Lanthanum has an ionization potential of 5.58 eV.

The element strontium has an ionization potential of 5.69 eV.

The element dysprosium has an ionization potential of 5.94 eV.

The ionization potential of the astatine atom is 9.32 eV.